DFT results

| Crystal | Symmetry | System | experiment | Functional | Remark | Result |
|---|---|---|---|---|---|---|
| yttrium chromium arsenide (YCrAs₃) | Pmc2₁, #26 | - | - | r2SCAN meta-GGA | - | atomic volume 19.4 Å^3/atom |
| Y₃Si₂O₆Cl₅ | C2/m, #12 | - | - | r2SCAN meta-GGA | - | mh* (∥ b) 3.0 m_0; mh* (9° from c) 5.3 m_0; effective hole mass along a direction tilted 9° from the normal to the b–c plane 15 m_0 |
| NaLi3Au4Br8 | R-3m | - | - | GLLB-SC | - | calculated Eg 4.51 eV |
| PdSeO₄ | C2/c, #15 | (111̄) surface plane, top layer SeO₂, then O, from the bulk band edges | - | HSE06 hybrid DFT | - | surface electron affinity (EA) 4.89 eV |
| Al-N glass (50 at.% N, balance Al) | - | Ti atom occupying an Al site (Ti_Al), mean over sites | - | HSE06 hybrid DFT | this method missed its lab check in oxides; a learned potential made the glass; only 2 of 6 sites gave a value | vertical (Franck–Condon) -1 → 0 transition level above the VBM 2.56 eV; E_CBM − ε_vert(-1→0) 0.98 eV |
| NaCaAsO₄ | Pnma, #62 | - | - | r2SCAN meta-GGA | - | ΔEf -2.30 eV per atom |
| WP₃O₉ | Cc, #9 | - | - | r²SCAN+U | - | magnitude of the spin contribution to the tungsten magnetic moment in the presence of SOC 1.51 Bohr magnetons; net μ_spin (SOC) 2.96 μB per formula unit |
| HfSn₂S₂Se₄ | Cm, #8 | - | - | r²SCAN+D3(BJ) | - | atomic volume 25.1 Å^3/atom |
| CaYAgTe₂S | Cmcm, #63 | - | - | r²SCAN+rVV10 | - | yttrium electric field gradient (Vzz) -1.67 ×10²¹ V/m²; ηQ(Y) 0.82; tellurium electric field gradient (Vzz) 14.6 ×10²¹ V/m²; ηQ(Te) 0.12; sulfur electric field gradient (Vzz) 4.09 ×10²¹ V/m²; ηQ(S) 1 |
| silver copper aluminum sulfide (AgCuAl₂S₄) | I4̄2m, #121 | Mn atom occupying a Cu lattice site (Mn_Cu) | - | r²SCAN with HSE06 band edges | - | number of unpaired electrons per defect of charge +1 5; number of unpaired electrons per defect of charge 0 4 |
| sodium yttrium oxide (NaYO₂) | C2/c, #15 | free holes | - | r²SCAN + SOC | - | Seebeck coefficient at 900 K and a carrier concentration of 1e+18 cm⁻³ 877 uV/K; Seebeck coefficient at 900 K and a carrier concentration of 1e+19 cm⁻³ 679 uV/K; Seebeck coefficient at 900 K and a carrier concentration of 1e+20 cm⁻³ 480 uV/K; Seebeck coefficient at 900 K and a carrier concentration of 1e+21 cm⁻³ 284 uV/K |
| cobalt manganese selenide (CoMnSe₂) | P4̄m2, #115 | - | - | r²SCAN+rVV10 | - | bulk modulus B 23 GPa |
| PtCd₂ intermetallic | Fm3̄m, #225 | - | - | LDA+SOC | - | average DOS within approximately ±0.2 eV of the Fermi level 0.320 states/eV per atom; mean carrier speed at the Fermi energy 9.878 10⁵ m/s |
| chalcopyrite MgSnAs2 | I-42d | - | - | r²SCAN+rVV10 and r²SCAN | - | αe 0.129; electron-polaron binding energy Eb 4.1 meV; electron effective mass including polaronic renormalisation 0.094 m_0; valence-band Fröhlich constant 0.252; polaron binding energy Ep (holes) 8.2 meV; mean longitudinal optical phonon energy 32 meV |
| ScMgGa intermetallic | P6₃/mmc, #194 | - | - | r2SCAN meta-GGA | - | stiffness coefficient c11 137 GPa; stiffness coefficient c12 43.8 GPa; stiffness coefficient c13 38.0 GPa; stiffness coefficient c33 115 GPa; stiffness coefficient c44 60.2 GPa |
| indium fluoride (InF₂) | C2/c, #15 | (100) surface plane, top layer a half-occupied layer of In, then F, from the bulk band edges | - | HSE06 hybrid DFT | - | surface ionization potential 5.19 eV |
| huntite-type NdGa₃(BO₃)₄ | - | Dy atom occupying a Nd lattice site (Dy_Nd), in the growth that favours it most | - | r²SCAN with HSE06 band edges | further charges may be stable | ΔEf(q = 0) with the Fermi energy at the VBM -0.02 eV |
| ZrSi(111) [Cmcm] contact to HfS₂(0001) [P3̄m1] | - | - | - | r²SCAN+rVV10 with HSE06 band edges | this method failed a lab check: a barrier's change between two metals on one substrate | electron Schottky barrier 0.24 eV; hole Schottky barrier 1.61 eV |
| Ba3MgSi2O8 | P-3m1 | (0001) surface | - | r2SCAN meta-GGA | - | surface energy γ 0.90 J/m2 |
| NbW₃Ni₂Al₆ intermetallic | R3m, #160 | - | - | PET-OMat-S (machine-learned potential) | - | atomic volume 14.2 Å^3/atom |
| ScAgBi2 | P4/mmm | - | - | r2SCAN meta-GGA | - | bismuth electric field gradient (Vzz) 67.7 ×10²¹ V/m²; ηQ(Bi) 0.03; absolute value of the nuclear quadrupole coupling constant of bismuth 691 MHz; highest NQR transition frequency for Bi 115 MHz |
| calcium iron rhodium boride (Ca₂FeRh₄B₄) | Fmmm, #69 | double counting: fixed, bands: r2scan, kelvin: 600 | - | r²SCAN+DMFT at 600 K with a fixed double counting | - | minimum of the magnetic-ion character at the VBM and at the CBM (DMFT, 0 if gapless or if the gap is set by a wide band) 0.00 % |
| Mn₃Sn intermetallic | P6₃/mmc, #194 | - | ordered moment = 3 μB (hexagonal, AB-stacked breathing kagome, for Mn, neutron diffraction) | optB88-vdW | - | spin moment per Mn atom 2.49 Bohr magnetons |
| Cd3Ga3Bi3SeS2 | Cm | - | - | DFT (PBEsol) | - | wavenumber of the lowest-lying optical phonon at the Brillouin zone centre (negative if imaginary) 34.30 cm^-1 |